DFT results

- tetragonal NiPt [No. 141]: DFT-r2SCAN largest atomic moment 0.90 μB, magnetisation 0.56 T, size of the spin polarisation at Fermi level 68 %, lead of parallel spins over the best other order 74 meV per magnetic atom; vs lab value: Ni0.5Pt0.5 (alloy, Fm-3m): ordered moment = 0.28 μB (for Ni, magnetic diffuse neutron scattering); NiPt (disordered, Fm-3m): saturation moment per atom = 0.25 μB (disordered, vibrating sample magnetometer)
- tetragonal Sc3MgIn4 [No. 139]: DFT-r2SCAN (remark: the magnetic order is undecided) largest atomic moment 0.38 μB, magnetisation 0.06 T, size of the spin polarisation at Fermi level 10 %, lead of parallel spins over the best other order 1 meV per magnetic atom
- hexagonal HfTaFe6 [No. 187]: DFT-r2SCAN largest atomic moment 2.66 μB, magnetisation 1.34 T, size of the spin polarisation at Fermi level 9 %, lead of parallel spins over the best other order 55 meV per magnetic atom
- Co3B2 [Pmmn]: DFT-r2SCAN largest atomic moment 2.09 μB, size of the spin polarisation at Fermi level 28 %